Computed values

When KBaAs [F-43m] is calculated with DFT-HSE06, the calculated bandgap is 1.56 eV. We ran DFT-r2SCAN on Sr3Y2PuN6 [C2/m] and found that its calculated bandgap is 0.41 eV. When Sr2H2Po [I4/mmm, #139] is calculated with DFT-r2SCAN, the calculated bandgap is 1.69 eV. When the In3Al2P2As3 (100) surface [Imm2, #44] (8.2 Å thick film) is calculated with DFT-HSE06, the calculated bandgap is 1.78 eV. When RaCoF6 [C2/m] is calculated with DFT-HSE06, the calculated bandgap is 3.82 eV. We ran DFT-HSE06 on PbMnF4 [C2/c, #15] and found that its calculated bandgap is 4.30 eV. When MgGa2HfO6 [R3] is calculated with r2SCANh+SOC, the calculated bandgap is 5.26 eV. We ran DFT-HSE06 on PdPt5 [C2/m, #12] and found that its calculated bandgap is 0.00 eV. When Au2CdP8 [P21/c, #14] is calculated with DFT-r2SCAN, the calculated bandgap is 0.85 eV. When PtMoTe4 [P-6m2, #187] is calculated with DFT-HSE06, the calculated bandgap is 0.00 eV. When BaAu(HF2)F4 [P-1, #2] is calculated with DFT-HSE06, the calculated bandgap is 4.74 eV. When In7SbSe20 [Cm, #8] is calculated with G0W0 with spin-orbit coupling, the calculated bandgap is 1.47 eV. We ran OFR2 on Hf4GaGeSi2 [P-6m2, #187] and found that its calculated bandgap is 0.00 eV. As measured, BaS3 (P-421m) has a band gap of 2.51 eV (nanostructure, diffuse reflectance). When BaS3 [P21212, #18] is calculated with DFT-HSE06, the calculated bandgap is 1.99 eV. We ran DFT-r2SCAN on Ta3Rh4Cu [Pmma, #51] and found that its calculated bandgap is 0.00 eV. When BaAg2AlF8 [P-1, #2] is calculated with DFT-r2SCAN, the calculated bandgap is 0.30 eV. We ran DFT-HSE06 on TiAuAl [P63/mmc, #194] and found that its calculated bandgap is 0.00 eV. When Pr2O2S [P-3m1, #164] is calculated with DFT-HSE06 (remark: 4f levels left out), the calculated bandgap is 3.93 eV. We ran r2SCAN+rVV10 on Na3AsSe3 [P213] and found that its calculated bandgap is 2.34 eV. We ran DFT-HSE06 on NaSi2O4(OH) [C2/m] and found that its calculated bandgap is 6.46 eV. When KFe2VCl8 [P-1, #2] is calculated with DFT-HSE06, the calculated bandgap is 1.92 eV. When Ba4AgAuO6 [Cmcm] is calculated with DFT-HSE06, the calculated bandgap is 3.06 eV. When a random alloy of Hf0.875Ti0.125O2 [P21/c] is calculated with DFT-HSE06, the calculated bandgap is 4.40 eV. When ZrPt6Ag [Cmmm] (P4/mmm order) is calculated with TM, the calculated bandgap is 0.00 eV.